Simulation summary

crystal & space group & system & functional & cell volume per atom [Å³/atom] & experiment \\
\hline
SbAsN6 & R3 & - & PET-OMAD-S (machine-learned potential) & 12 & - \\
As1 Zr2 & I4/mmm & at 16 GPa & r2SCAN+rVV10 & 18 & - \\
HfSiC2 & R3m & +0.75% uniaxial strain along [0001] & DFT-r2SCAN & 13 & - \\
Ru1 Y1 & P6$_3$/mmc & - & DFT-PBEsol & 22 & - \\
B20 MnSi & P2$_1$3 & at 10 GPa & DFT-PBEsol & 11 & MnSi (P213) at ambient pressure: volume = 11.84 Å³/atom (diffraction) \\
Br1 Fe2 Sc2 & P6$_3$/mmc & - & DFT-r2SCAN & 19 & - \\
chalcopyrite BeSiSb$_2$ & - & - & HSE06+D3 & 23 & - \\
Al1 C3 Ta2 Ti2 & P6$_3$mc & - & DFT-r2SCAN & 12 & - \\
Cu3Ti-type Cu$_3$Sn & - & - & DFT-r2SCAN & 14 & volume = 14.05 Å³/atom (diffraction) \\
Mg1 O1 Y3 & Pmmm & - & DFT-r2SCAN & 23 & - \\
Cl7 K1 Sn3 & C2/m & - & r2SCAN+rVV10 & 28 & - \\
Cu1 Ni1 Ti4 & P4/mmm & at 2 GPa & HISS & 15 & - \\